Calculated properties

We ran r2SCAN+rVV10 and HSE06 on CuS2O5 (C2/c) and found that its wavenumber of the most intense infrared band is 1035 cm⁻¹, its absolute infrared intensity of the most intense band is 2071 km/mol, its ΣI_IR is 4117 km/mol and its largest ωLO among the polar modes is 1186 cm⁻¹. When Li3AlH6 (R-3) is measured, the bulk modulus is 32 GPa (powder, synchrotron X-ray diffraction in a diamond anvil cell). When Li3AlH6 (R-3) is calculated with r²SCAN, the pressure derivative of the band gap is 13.0 meV/GPa, the calculated hydrostatic deformation potential of the gap (dE_g/dlnV) is -0.48 eV, the calculated direct band gap deformation potential ∂Eg,dir/∂ln V is -0.89 eV and the bulk modulus under hydrostatic loading is 36.8 GPa.